tetragonal CsNaLiTaS4 (I-4); DFT-PBEsol (remark: without LO-TO splitting); maximum zone-center phonon frequency (no LO-TO splitting) 430 cm⁻¹
Ag2InAlSeS3 (P1); PET-OMat-S (machine-learned potential) (remark: without LO-TO splitting); maximum zone-center phonon frequency (no LO-TO splitting) 404 cm⁻¹
rhombohedral HgGa4P4Te (R3m), biaxially strained by -3.6% in the (0001) plane; DFT-r2SCAN (remark: without LO-TO splitting); maximum zone-center phonon frequency (no LO-TO splitting) 382 cm⁻¹
trigonal BaSnWO6 (barium tin tungsten oxide) (P312); r2SCAN+D3(BJ)-ATM (remark: without LO-TO splitting); maximum zone-center phonon frequency (no LO-TO splitting) 784 cm⁻¹
monoclinic CdZn3S3Te (Cm), +3% [100] uniaxial strain, lateral dimensions fixed; DFT-r2SCAN (remark: without LO-TO splitting); maximum zone-center phonon frequency (no LO-TO splitting) 290 cm⁻¹
trigonal LaScNi2Sn2 intermetallic (P-3m1), P = 2 GPa; DFT-PBEsol (remark: without LO-TO splitting); maximum zone-center phonon frequency (no LO-TO splitting) 236 cm⁻¹
rhombohedral ordered Ba0.5Ca0.5S (R-3m), biaxially strained by +1.6% in the (0001) plane; PET-MAD-S 1.6 (machine-learned potential) (remark: without LO-TO splitting); maximum zone-center phonon frequency (no LO-TO splitting) 245 cm⁻¹
zinc blende aluminium nitride, uniaxial strain ∥ [111]: +1.5%; DFT-r2SCAN (remark: without LO-TO splitting); maximum zone-center phonon frequency (no LO-TO splitting) 662 cm⁻¹; vs measured: AlN (F-43m): highest zone-centre phonon = 646 cm⁻¹ (film, infrared spectroscopic ellipsometry)
orthorhombic MgB2C2 (Pnnm); DFT-r2SCAN (remark: without LO-TO splitting); maximum zone-center phonon frequency (no LO-TO splitting) 1164 cm⁻¹
rhombohedral Sr2RuGa intermetallic (R3m); DFT-HSE06 (remark: without LO-TO splitting); maximum zone-center phonon frequency (no LO-TO splitting) 245 cm⁻¹
tetragonal BaPdTe (barium palladium telluride) (I4_1md); r2SCAN+rVV10 (remark: without LO-TO splitting); maximum zone-center phonon frequency (no LO-TO splitting) 161 cm⁻¹
orthorhombic YAuTe2 (yttrium gold telluride) (Ima2); r2SCAN+rVV10 (remark: without LO-TO splitting); maximum zone-center phonon frequency (no LO-TO splitting) 177 cm⁻¹
trigonal La6FeSn2S14 (lanthanum iron tin sulfide) (P3); DFT-r2SCAN (remark: without LO-TO splitting); maximum zone-center phonon frequency (no LO-TO splitting) 393 cm⁻¹
Zr3Al4C6 (R-3m); DFT-r2SCAN (remark: without LO-TO splitting); maximum zone-center phonon frequency (no LO-TO splitting) 812 cm⁻¹
trigonal AgRhTeO6 (P-31c); DFT-r2SCAN (remark: without LO-TO splitting); maximum zone-center phonon frequency (no LO-TO splitting) 651 cm⁻¹
hexagonal MoVSe4 (molybdenum vanadium selenide) (P-6m2); r2SCAN+rVV10 (remark: without LO-TO splitting); maximum zone-center phonon frequency (no LO-TO splitting) 359 cm⁻¹
rhombohedral Al2B5N6P (R3m), biaxially strained by +1.5% in the (0001) plane; DFT-r2SCAN (remark: without LO-TO splitting); maximum zone-center phonon frequency (no LO-TO splitting) 1197 cm⁻¹
tetragonal MnAl2Te4 (manganese aluminum telluride) (I-4); r2SCAN+rVV10 (remark: without LO-TO splitting); maximum zone-center phonon frequency (no LO-TO splitting) 325 cm⁻¹
γ-Ca2SiO4 (Pnma); r2SCAN+U (remark: without LO-TO splitting); maximum zone-center phonon frequency (no LO-TO splitting) 935 cm⁻¹
hexagonal Gd3(SeO3)4F (P6_3mc); DFT-r2SCAN (remark: has imaginary modes; without LO-TO splitting); maximum zone-center phonon frequency (no LO-TO splitting) 875 cm⁻¹
tetragonal ordered In0.8Al0.2Sb (I-4m2); DFT-PBEsol (remark: without LO-TO splitting); maximum zone-center phonon frequency (no LO-TO splitting) 299 cm⁻¹
hexagonal InMo3Te3 (indium molybdenum telluride) (P6_3/m); r2SCAN+rVV10 (remark: without LO-TO splitting); maximum zone-center phonon frequency (no LO-TO splitting) 278 cm⁻¹
rhombohedral Sr3MgPtO6 (strontium magnesium platinum oxide) (R-3c); DFT-r2SCAN (remark: without LO-TO splitting); maximum zone-center phonon frequency (no LO-TO splitting) 641 cm⁻¹
Lu4Ir2AgAuC2 (I4/mmm), +2.25% shear strain between [100] and [001]; DFT-PBEsol (remark: without LO-TO splitting); maximum zone-center phonon frequency (no LO-TO splitting) 1006 cm⁻¹
orthorhombic MnCoGe (manganese cobalt germanide) (Pnma); DFT-r2SCAN (remark: without LO-TO splitting); maximum zone-center phonon frequency (no LO-TO splitting) 317 cm⁻¹
orthorhombic PtCd4 intermetallic (Ccce); SevenNet-l3i5 (machine-learned potential) (remark: doubtful; without LO-TO splitting); maximum zone-center phonon frequency (no LO-TO splitting) 168 cm⁻¹
L12-ordered NiPt3; DFT-r2SCAN (remark: without LO-TO splitting); maximum zone-center phonon frequency (no LO-TO splitting) 201 cm⁻¹
tetragonal LuGaAl2O6 (lutetium gallium aluminum oxide) (P4/mmm); DFT-PBEsol (remark: without LO-TO splitting); maximum zone-center phonon frequency (no LO-TO splitting) 842 cm⁻¹
trigonal BaLuO6Br (P312), P = 6 GPa; r2SCAN+D3(BJ)-ATM (remark: without LO-TO splitting); maximum zone-center phonon frequency (no LO-TO splitting) 672 cm⁻¹
monoclinic Sr2YAgSe4 (strontium yttrium silver selenide) (P2/m); r2SCAN+rVV10 (remark: without LO-TO splitting); maximum zone-center phonon frequency (no LO-TO splitting) 198 cm⁻¹
Sr2CaGaN3 (P4/mmm), +5.4% shear strain between [110] and [001]; SOGGA (remark: without LO-TO splitting); maximum zone-center phonon frequency (no LO-TO splitting) 806 cm⁻¹
YInO3 (Pnma), at 1.5 GPa; DFT-PBEsol (remark: without LO-TO splitting); maximum zone-center phonon frequency (no LO-TO splitting) 620 cm⁻¹; vs measured: YInO3 (P63cm) at ambient pressure: highest zone-centre phonon = 611 cm⁻¹ (powder, 295 K, Raman)